First-principles data

1. cubic SrTiO3: DFT (PBEsol) relative permittivity εr (electronic contribution, averaged over directions) 6.357 [experimental value: electronic permittivity 6.2 (square of refractive index)]
2. half-Heusler HfNiSn [F-43m, #216], +3.6% biaxial strain in (001), no Poisson relaxation: PET-OMAD-S (machine-learned potential) strain energy 42.05 meV atom⁻¹, average in-plane stress (tensile positive) 9.404 GPa
3. Cs3LaI4Br2 [P21/c, #14]: r²SCAN+rVV10 static εr 7.4
4. Mn2Ge3O8 [C2/m, #12], double counting: following, kelvin: 600: PBEsol+DMFT at 600 K, paramagnetic DMFT band gap in the paramagnetic phase 3.9 eV, largest persistent on-site moment along one axis in the paramagnetic DMFT solution 4.9 μ_B, largest DMFT instantaneous local moment m_inst along the spin quantisation axis 4.88 μ_B
5. HgV2O6 [C2/m, #12]: DFT (PBEsol) density 5.23 g/cc
6. Li3TiV3O8 [R-3m, #166]: r²SCAN+U (remark: the magnetic order is undecided) maximum atomic magnetic moment μ_max 1.50 μ_B, spontaneous magnetization 0.16 T, energy by which FM order is favored over the best competing order -26 meV per magnetic atom
7. rutile GeO2 [P42/mnm, #136], biaxial ε∥ = +4.5%, (100) plane: GW (G0W0@PBE) calculated direct band gap 2.577 eV [experimental value: unstrained GeO2 (rutile, P42/mnm): band gap 4.68 eV]
8. Zr6BeSb2 [P-62m, #189]: DFT (r2SCAN) density 6.91 g/cc, formation energy ΔEcp relative to the most competing phases -62 meV atom⁻¹, crystal binding energy relative to isolated atoms 5.39 eV/atom, D(EF) 0.42 per eV per atom
9. Sr4AlSi7 [R3, #146]: DFT (r2SCAN) density 3.33 g/cc, formation energy ΔEcp relative to the most competing phases 30 meV atom⁻¹, crystal binding energy relative to isolated atoms 4.03 eV/atom, D(EF) 0.21 per eV per atom
10. Cu3Sn [Pm-3m, #221]: DFT (PBE) formation energy from the elements 0.05 eV/atom [experimental value: Cu3Sn (ε): formation enthalpy -31 kJ/mol, or -0.081 eV/atom (298 K)]
11. SbSe2F6 [P-1, #2]: r²SCAN+D4 density 4.31 g/cc, formation energy ΔEcp relative to the most competing phases 5 meV atom⁻¹
12. Li2PdCl6 [P-31m, #162]: DFT (r2SCAN) electronic part of the relative permittivity at the r²SCAN level 5.53
13. FeSeS [P2/m], 1 + 1 superlattice: rSCAN calculated band gap Eg 0.80 eV
14. Pb2LaO3I [Pmma, #51]: HSE06+D3 calculated Eg (direct) 3.62 eV, density 8.15 g/cc, formation energy ΔEcp relative to the most competing phases 23 meV atom⁻¹
15. Ag2Ga3 [P-3m1, #164]: DFT (PBE) formation energy from the elements 0.05 eV/atom
16. t-ZrO2(100) surface, 3.6 Å thick layer: PW91 surface electron affinity χ 2.55 eV [experimental value: ZrO2 (phase not stated): surface electron affinity 2.4 eV]
17. ordered Zn0.25Cd0.75O [Pm-3m, #221]: DFT (PBEsol) Hill shear modulus 51.62 GPa, E_Hill 139.2 GPa, maximum zone-centre vibrational frequency of the computational cell 422.8 1/cm, Poisson's ratio νH in the Hill approximation 0.348, polycrystalline longitudinal sound velocity 5.319 km/s, polycrystalline shear wave velocity 2.567 km/s
18. YAlC [Cmcm]: DFT (r2SCAN) density 4.33 g/cc, formation energy ΔEcp relative to the most competing phases 3 meV atom⁻¹, D(EF) 0.12 per eV per atom
19. NaCl3 [Pnma, #62]: DFT (r2SCAN) density 2.25 g/cc, formation energy ΔEcp relative to the most competing phases 72 meV atom⁻¹, crystal binding energy relative to isolated atoms 2.27 eV/atom
20. TiSn2S4 [Pbam]: r²SCAN+rVV10 magnetic moment per atom 0.00 Bohr magnetons per atom
21. BaAlF5 [Pnma, #62], element: Al: DFT (r2SCAN) Vzz(Al) 2.49 10²¹ V/m², field-gradient asymmetry (Vxx − Vyy)/Vzz at the Al nucleus 0.20, ²⁷Al nuclear quadrupole coupling constant CQ 8.83 MHz, ²⁷Al NQR frequency (±3/2 ↔ ±5/2) 2.63 MHz
22. MoI2F6 [Fmmm, #69]: optB86b-vdW density 3.63 g/cc, formation energy ΔEcp relative to the most competing phases 65 meV atom⁻¹, D(EF) 0.50 per eV per atom
23. L12 ScAl3 [Pm-3m, #221]: DFT (r2SCAN) calculated band gap Eg 0.00 eV
24. PtCu [P4/mmm, #123], 6 GPa: DFT (PBEsol) volume strain εV -2.484 %
25. α-quartz SiO2, biaxial ε∥ = +1.5%, (0001) plane: DFT (PBEsol) (remark: without LO-TO splitting) ω_max(Γ) 1145 1/cm [experimental value: unstrained SiO2 (P3221): highest zone-centre phonon 1157 cm⁻¹ (1.5 K, infrared reflectivity fit)]
26. CsNbF6 [R-3m, #166]: DFT (PBE) density 3.40 g/cc, formation energy ΔEcp relative to the most competing phases -203 meV atom⁻¹, crystal binding energy relative to isolated atoms 5.03 eV/atom
27. TiTaGe2 [P4/mmm, #123]: MACE-MPA-0 (machine-learned potential) min. optical phonon freq. at Γ (imag. as negative) 42.49 1/cm
28. NaCuCO3 [P21/m]: r²SCAN+rVV10 with independent particles and HSE06's gap, where absorption reaches 1 per μm (remark: 0.48 eV above the gap) photon energy at α = 1 × 10⁴ cm⁻¹ 3.58 eV
29. beta-MgCl2, biaxial ε∥ = +0.5%, (0001) plane: DFT (r2SCAN) me* 0.38 mₑ
30. AcOCl [P4/nmm, #129]: DFT (r2SCAN) density 7.15 g/cc, formation energy ΔEcp relative to the most competing phases -233 meV atom⁻¹, crystal binding energy relative to isolated atoms 6.06 eV/atom [experimental value: density 7.23 g/cm³ (tetragonal)]
31. Hf2CO [P-3m1]: DFT (PBEsol) min. optical phonon freq. at Γ (imag. as negative) 131.3 1/cm, phonon-limited basal-plane resistivity at 300 K 56.05 μΩ cm, 300 K lattice-scattering resistivity along c 29.11 μΩ cm, electron-phonon coupling constant λ 0.504, electron mean free path (EMFP) at 300 K 5.894 nm
32. Ti4Rh [I4/mmm, #139]: DFT (PBE) density 6.01 g/cc, crystal binding energy relative to isolated atoms 5.70 eV/atom, D(EF) 1.50 per eV per atom